Simulation summary

[DFT-r2SCAN] TaIrZn (P-62m): shear modulus G = 80.6 GPa, modulus of elasticity = 217 GPa, Poisson coefficient = 0.35, mass density = 16 g/cm3, bulk modulus (K) = 231 GPa, universal anisotropy index A^U = 0.12
[DFT-r2SCAN] Ca1 P1 Pd3 (Aea2): shear modulus G = 31.9 GPa, modulus of elasticity = 87.3 GPa, Poisson coefficient = 0.37, mass density = 7.27 g/cm3, bulk modulus (K) = 109 GPa, universal anisotropy index A^U = 1.2
[DFT-r2SCAN] strontium orthotellurate (R-3): shear modulus G = 37.2 GPa, modulus of elasticity = 98.9 GPa, Poisson coefficient = 0.33, mass density = 4.98 g/cm3, bulk modulus (K) = 96.9 GPa, universal anisotropy index A^U = 0.26
[DFT-r2SCAN] Al1 Mn4 Ni3 (Imm2): shear modulus G = 66 GPa, modulus of elasticity = 171 GPa
[DFT-r2SCAN] Al8 Sr1 Y3 (R3m): shear modulus G = 56.9 GPa, modulus of elasticity = 136 GPa, Poisson coefficient = 0.20, mass density = 3.78 g/cm3, bulk modulus (K) = 75.4 GPa, universal anisotropy index A^U = 0.05
[DFT-r2SCAN] Pd1 Pt1 S2 (Pmmm): shear modulus G = 28.3 GPa, modulus of elasticity = 78.9 GPa, Poisson coefficient = 0.40, mass density = 8.08 g/cm3, bulk modulus (K) = 117 GPa, universal anisotropy index A^U = 3.4
[DFT-r2SCAN] Ga2 La5 Ru3 (I2_13): shear modulus G = 23.2 GPa, modulus of elasticity = 63.2 GPa, Poisson coefficient = 0.36, mass density = 7.78 g/cm3, bulk modulus (K) = 75.2 GPa, universal anisotropy index A^U = 0.43
[DFT-r2SCAN] Ta2Ni3Rh3 (Pmmm): shear modulus G = 126 GPa, modulus of elasticity = 327 GPa, Poisson coefficient = 0.29, mass density = 13.2 g/cm3, bulk modulus (K) = 261 GPa, universal anisotropy index A^U = 0.40
[DFT-r2SCAN] tetragonal La-1111: shear modulus G = 46.0 GPa, modulus of elasticity = 116 GPa, Poisson coefficient = 0.26, mass density = 6.48 g/cm3, bulk modulus (K) = 80.2 GPa, universal anisotropy index A^U = 0.41; vs measured: bulk modulus 100 GPa (powder)
[r²SCAN+U] CrNbO4 (Pbcn): shear modulus G = 112 GPa, modulus of elasticity = 292 GPa, Poisson coefficient = 0.30, mass density = 5.46 g/cm3, bulk modulus (K) = 242 GPa, universal anisotropy index A^U = 0.45; vs measured: CrNbO4 (alloy, P42/mnm): bulk modulus 180 GPa; CrNbO4 (alloy, P42/mnm): shear modulus 100 GPa, Young's modulus 253 GPa
[DFT-PBEsol] half-Heusler YNiBi (F-43m): shear modulus G = 55 GPa, modulus of elasticity = 138 GPa
[DFT-r2SCAN] Ag1 Si4 Zr4 (C2/m): shear modulus G = 93.2 GPa, modulus of elasticity = 230 GPa, Poisson coefficient = 0.24, mass density = 6.12 g/cm3, bulk modulus (K) = 145 GPa, universal anisotropy index A^U = 0.18
[DFT-r2SCAN] C1 Dy1 Mn2 Si1 (Cmcm): shear modulus G = 88 GPa, modulus of elasticity = 213 GPa
[DFT-r2SCAN] B4 Re1 Tb1 (Pbam): shear modulus G = 205 GPa, modulus of elasticity = 479 GPa, Poisson coefficient = 0.17, mass density = 10.3 g/cm3, bulk modulus (K) = 240 GPa, universal anisotropy index A^U = 0.02
[r²SCAN+rVV10] niobium trisulfide-I: shear modulus G = 28.1 GPa, modulus of elasticity = 70.3 GPa, Poisson coefficient = 0.25, mass density = 4.09 g/cm3, bulk modulus (K) = 39.3 GPa, universal anisotropy index A^U = 3.6; vs measured: density 4.143 g/cm³ (distorted ZrSe3 type)
[r²SCAN+rVV10] sodium hexahydroxostannate (R-3): shear modulus G = 24.1 GPa, modulus of elasticity = 59.4 GPa, Poisson coefficient = 0.23, mass density = 3.19 g/cm3, bulk modulus (K) = 36.3 GPa, universal anisotropy index A^U = 0.48; vs measured: density 3.03 g/cm³ (given as specific gravity)
[DFT-r2SCAN] Be4 Na10 O17 Si4 (P-43m): shear modulus G = 39.3 GPa, modulus of elasticity = 101 GPa, Poisson coefficient = 0.28, mass density = 2.83 g/cm3, bulk modulus (K) = 75.9 GPa, universal anisotropy index A^U = 0.06
[DFT-r2SCAN] B6 Nb1 Ti2 (P6/mmm): shear modulus G = 254 GPa, modulus of elasticity = 581 GPa, Poisson coefficient = 0.15, mass density = 5.34 g/cm3, bulk modulus (K) = 272 GPa, universal anisotropy index A^U = 0.14
[DFT-r2SCAN] Hf3FeRu4 (P4/mmm): shear modulus G = 105 GPa, modulus of elasticity = 271 GPa, Poisson coefficient = 0.29, mass density = 12.9 g/cm3, bulk modulus (K) = 211 GPa, universal anisotropy index A^U = 0.18
[DFT-r2SCAN] Pr2SiO4Te (Pbcm): shear modulus G = 54.4 GPa, modulus of elasticity = 141 GPa, Poisson coefficient = 0.29, mass density = 6.34 g/cm3, bulk modulus (K) = 113 GPa, universal anisotropy index A^U = 0.09; vs measured: Pr2SiO4Te (β, monoclinic): density 5.981 g/cm³ (single crystal, calculated from X-ray cell)
[DFT-r2SCAN] Ag1 Al4 La2 Pt3 (P-4m2): shear modulus G = 24.9 GPa, modulus of elasticity = 69.6 GPa, Poisson coefficient = 0.40, mass density = 9.00 g/cm3, bulk modulus (K) = 115 GPa, universal anisotropy index A^U = 1.9
[DFT-r2SCAN] Pt6Ge5 (P21/m): shear modulus G = 55.6 GPa, modulus of elasticity = 150 GPa, Poisson coefficient = 0.35, mass density = 14 g/cm3, bulk modulus (K) = 162 GPa, universal anisotropy index A^U = 0.54
[DFT-r2SCAN] Al4 Au4 Ba1 (I4/m): shear modulus G = 38.9 GPa, modulus of elasticity = 102 GPa, Poisson coefficient = 0.31, mass density = 9.03 g/cm3, bulk modulus (K) = 89.4 GPa, universal anisotropy index A^U = 0.96
[r²SCAN+rVV10] La2 Pd2 Te1 (P4/mbm): shear modulus G = 24.9 GPa, modulus of elasticity = 67.7 GPa, Poisson coefficient = 0.36, mass density = 8.34 g/cm3, bulk modulus (K) = 79.7 GPa, universal anisotropy index A^U = 0.28
[r²SCAN+D4] Bi7IrSb24S48 (P1): shear modulus G = 16 GPa, modulus of elasticity = 39 GPa
[r²SCAN+U] V(SO4)F (P-1): shear modulus G = 38.2 GPa, modulus of elasticity = 94.0 GPa, Poisson coefficient = 0.23, mass density = 3.24 g/cm3, bulk modulus (K) = 54.7 GPa, universal anisotropy index A^U = 2.0
[r²SCAN+U] NbVO4 (P2/c): shear modulus G = 79.9 GPa, modulus of elasticity = 213 GPa, Poisson coefficient = 0.33, mass density = 5.26 g/cm3, bulk modulus (K) = 210 GPa, universal anisotropy index A^U = 0.57
[r²SCAN+rVV10] Ca2La3Sb3 (P63/mcm): shear modulus G = 29.7 GPa, modulus of elasticity = 74.6 GPa, Poisson coefficient = 0.26, mass density = 5.66 g/cm3, bulk modulus (K) = 50.7 GPa, universal anisotropy index A^U = 0.28
[DFT-r2SCAN] copper pyroarsenate (C2/c): shear modulus G = 37.6 GPa, modulus of elasticity = 97.1 GPa, Poisson coefficient = 0.29, mass density = 4.67 g/cm3, bulk modulus (K) = 60.4 GPa, universal anisotropy index A^U = 2.8; vs measured: Cu2As2O7 (monoclinic): density 4.67 g/cm³
[DFT-r2SCAN] O3 Sr2 Ti1 (Immm): shear modulus G = 66 GPa, modulus of elasticity = 163 GPa
[DFT-r2SCAN] B3 Hf1 Ti1 (Cmcm): shear modulus G = 230 GPa, modulus of elasticity = 523 GPa, Poisson coefficient = 0.13, mass density = 8.43 g/cm3, bulk modulus (K) = 237 GPa, universal anisotropy index A^U = 0.09
[DFT-r2SCAN] Ba1 O6 Pt1 Ru1 (P312): shear modulus G = 32.7 GPa, modulus of elasticity = 88.3 GPa, Poisson coefficient = 0.35, mass density = 6.47 g/cm3, bulk modulus (K) = 88.9 GPa, universal anisotropy index A^U = 1.3